Laboratory data

KAl(MoO4)2 (P-3m1, Z = 1) | experimental | cell volume V 188.3 Å³, or 15.69 Å³ per atom
PH12C6N3 (R3m, hexagonal axes, Z = 3, diffraction) | experimental | cell volume V 561.2 Å³, or 8.50 Å³ per atom
Fe3S (I-4, Z = 8, powder, Powder X-ray diffraction) | experimental | cell volume V 377 Å³, or 11.78 Å³ per atom
LiH3C3N3O3Cl (R3m, hexagonal axes, Z = 3, synchrotron powder X-ray diffraction) | experimental | cell volume V 486.1 Å³, or 11.57 Å³ per atom
TiN4O12 (P21/c, 68 atoms per cell, diffraction) | experimental | cell volume V 896.5 Å³, or 13.18 Å³ per atom
C4H9O3N (P212121, 68 atoms per cell, 100 K, diffraction) | experimental | cell volume V 570.2 Å³, or 8.38 Å³ per atom
NaSeCN (Pnma, Z = 4, single crystal, single-crystal X-ray diffraction) | experimental | cell volume V 330.2 Å³, or 20.64 Å³ per atom
C11H9N2O2 (P-1, 48 atoms per cell, 296 K, diffraction) | experimental | cell volume V 454.7 Å³, or 9.47 Å³ per atom
CuC2N4H3S (P21/c, 44 atoms per cell, 293 K, diffraction) | experimental | cell volume V 478.3 Å³, or 10.87 Å³ per atom
SiC (4H, P63mc, 8 atoms per cell, 300 K) | experimental | cell volume V 83.35 Å³, or 10.42 Å³ per atom
SrSi2 (α-ThSi2 type, I41/amd, 12 atoms per cell) | experimental | cell volume V 272.4 Å³, or 22.70 Å³ per atom
H16C10S4N2O3 (C2/c, Z = 4, 300 K, diffraction) | experimental | cell volume V 1547 Å³, or 11.05 Å³ per atom
Zr2CuS4 (Fd-3m, 56 atoms per cell) | experimental | cell volume V 1118 Å³, or 19.96 Å³ per atom
HoP (Fm-3m, 8 atoms per cell, diffraction) | experimental | cell volume V 178.1 Å³, or 22.26 Å³ per atom
IrO2 (P42/mnm, Z = 2, powder) | experimental | cell volume V 64.11 Å³, or 10.68 Å³ per atom
BaTiSi3O9 (P-6c2, Z = 2, diffraction) | experimental | cell volume V 366.3 Å³, or 13.08 Å³ per atom
Cs4Cd(BiCl6)2 (R-3m, hexagonal axes, Z = 3, 298 K, powder XRD) | experimental | cell volume V 1857 Å³, or 32.58 Å³ per atom
Nb3Al (Pm-3n, Z = 2) | experimental | cell volume V 140.4 Å³, or 17.56 Å³ per atom
ZnS (4H, P63mc, Z = 4) | experimental | cell volume V 158.4 Å³, or 19.81 Å³ per atom
HfCoSb (F-43m, Z = 4) | experimental | cell volume V 220.2 Å³, or 18.35 Å³ per atom
RbYS2 (R-3m, hexagonal axes, Z = 3, 302 K, diffraction) | experimental | cell volume V 323.4 Å³, or 26.95 Å³ per atom
ScAg (Pm-3m, 2 atoms per cell, diffraction) | experimental | cell volume V 39.72 Å³, or 19.86 Å³ per atom
SmInRh (P-62m, Z = 3, diffraction) | experimental | cell volume V 194.1 Å³, or 21.57 Å³ per atom
CaAlSiHO5 (P212121, Z = 4, diffraction) | experimental | cell volume V 342.5 Å³, or 9.51 Å³ per atom